DFT results

crystal, symmetry, system, method, remark, result, experiment
Ta3Sc2S6, R32, -, r²SCAN, -, heat of formation -1.41 eV per atom, -
Ba8PtSi2O14, "C2/m, No. 12", -, r²SCAN, -, "upper limit of the phonon spectrum 958 1/cm; ω_LO,max at Γ 954 1/cm", -
Mg3RuPd2Sn3, P-62m, "(11-20) surface, ending in half a plane of Sn over 2 Sn and, on the other side, ending in half a plane of Sn over 2 Mg", r²SCAN, -, mean surface excess energy per unit area 1.13 J/m^2; mean direction-averaged surface stress (tensile positive) 1.6 N/m, -
antifluorite K2O, -, -, LDA, -, cell volume per atom 19.8 Å³/atom, volume = 22.22 Å³/atom (diffraction)
Ag4Zn2Ga, "Cmmm, No. 65", -, r²SCAN, -, second-order elastic constant C44 43.2 GPa; second-order elastic constant C55 33.3 GPa; second-order elastic constant C66 46.3 GPa, -
BaGeAs2, I-42d, (211) surface, r²SCAN, may be polar, surface energy 0.57 J/m^2, -
NaB15, Imma, -, BLYP, -, cell volume per atom 8.1 Å³/atom, volume = 7.92 Å³/atom (diffraction)
CdZn(SeCN)4, I-4, -, r²SCAN, -, E above hull 346 meV atom⁻¹; E_coh 4.34 eV per atom; density 3.21 g/cm3, "density = 3.338 g/cm³ (tetragonal, single crystal, X-ray density)"
Ag2PbGaF8, "P2/m, No. 10", -, r²SCAN, -, total magnetic moment per atom 0.00 μ_B/atom, -
Bi3In3S8, "R-3m, No. 166", -, r2SCAN+rVV10, -, volume-normalized absorption cross section of a small nanosphere in water (400–700 nm) 6.1 μm²/μm³; volume-normalized absorption cross section of a small nanosphere in water (700–1350 nm) 6.8 μm²/μm³, -
CoCu4Al2, "R-3m, No. 166", -, SevenNet-0 (machine-learned potential), without LO-TO splitting, ω_max(Γ) 407 1/cm, -
zinc-blende CdS, "F-43m, No. 216", N on the S site, r2SCAN with HSE06 band edges, -, "zero-phonon energy for electron capture at a centre of charge 0 1.44 eV; relaxation energy for electron capture in charge state 0 0.40 eV; average vibrational quantum for electron capture by a centre of charge 0 27 meV; S (Huang–Rhys, lower bound) for e⁻ capture at q = 0 14.7; classical electron capture barrier ΔE_b (initial charge 0) 0.67 eV; emission peak energy for radiative electron capture in charge state 0 1.04 eV", -
Rb2NaCrF6, Fm-3m, -, r²SCAN, -, total magnetic moment per atom 0.30 μ_B/atom, -
stannite Ag2ZnSnS4, -, -, Boltzmann equation in r2SCAN, -, "r2SCAN BTE coherent share of κ_lat at 300 K 9.33 %; κ_ph anisotropy ratio (max/min, 300 K, r2SCAN-BTE) 1.82; smallest principal value of the lattice thermal conductivity tensor at 300 K from the Boltzmann transport equation with r²SCAN 0.87 W m-1 K-1; average phonon linewidth-to-frequency ratio at 300 K from the Boltzmann transport equation with r2SCAN 4.04 %; directionally averaged lattice thermal conductivity κ_L at 300 K from the r2SCAN phonon BTE 1.35 W m-1 K-1; r2SCAN orientationally averaged lattice thermal conductivity κ_lat for 20 nm grains at 300 K 0.863 W m-1 K-1", -
BaV2SiO8, "C2/m, No. 12", -, r²SCAN, -, rigidity modulus 39.8 GPa; Young's modulus 99.5 GPa; ν 0.25; density 3.88 g/cm3; hydrostatic bulk modulus 56.4 GPa; universal anisotropy index (5G_V/G_R + K_V/K_R − 6) 1.3, -
NaY(SeO3)2, Pna21, -, r²SCAN, -, 4d orbital population per Y atom (occupied states) 1.1; occupied Y 4d band center relative to the valence band maximum -3.30 eV; 4p orbital population per Se atom (occupied states) 2.1; occupied Se 4p band center relative to the valence band maximum -4.80 eV; 2p orbital population per O atom (occupied states) 4.9; occupied O 2p band center relative to the valence band maximum -2.55 eV, -
Co4ZnSi3, "R3, No. 146", (0001) plane strained biaxially by -0.8%, r²SCAN, -, total magnetic moment per atom 0.27 μ_B/atom, -
Ca2CoIrO6, "P-1, No. 2", -, r2SCAN+U shifted to the HSE06 gap, -, n_∞ 2.82; high-frequency dielectric constant ε_∞ 7.94; real part of the complex refractive index at 589 nm 2.66; long-wavelength birefringence 0.240; birefringence at a wavelength of 589 nm 0.196; direct-transition absorption onset at α = 1 × 10⁴ cm⁻¹ 1.53 eV, -
Sr2Nb5O9 (001)/hexagonal Si3N4 (10-10) Schottky contact, -, -, r2SCAN+rVV10 with HSE06 band edges, this method failed a lab check: a barrier's change between two metals on one substrate, Φ_Bn 2.35 eV; Φ_Bp 3.44 eV, -
PdAgZn5, "Imma, No. 74", -, r²SCAN, -, "ε″ (interband, 0.5 eV) 95; ε″ (interband, 0.75 eV) 49; ε″ (interband, 1 eV) 36; ε″ (interband, 1.25 eV) 29; ε″ (interband, 1.5 eV) 19; ε″ (interband, 2 eV) 14", -
Na2CrCl4, "P21/c, No. 14", -, r2SCAN+U, -, "upper limit of the phonon spectrum 333 1/cm; ω_LO,max at Γ 333 1/cm; mean phonon frequency 155 1/cm; Debye temperature from the mean lattice vibrational frequency 297 K; largest phonon band gap 18 1/cm; zero-point vibrational energy 28.8 meV atom⁻¹", -
WTe0.727S1.273, "R3m, No. 160", random-alloy phase, r2SCAN+rVV10, -, average first-neighbour W–S interatomic distance 2.41 Å; average first-neighbour W–Te interatomic distance 2.72 Å, -
YInSSe, R3m, -, HSE, -, calculated direct band gap 2.441 eV, -
Li2Zr2Ni2GaAl, P-4m2, -, r²SCAN, -, main component V_zz of the EFG tensor at Al -0.102 ×10²¹ V/m²; (V_xx − V_yy)/V_zz at the Al site 0.00; absolute value of the nuclear quadrupole coupling constant of aluminum 0.363 MHz; highest NQR transition frequency for Al 0.109 MHz, -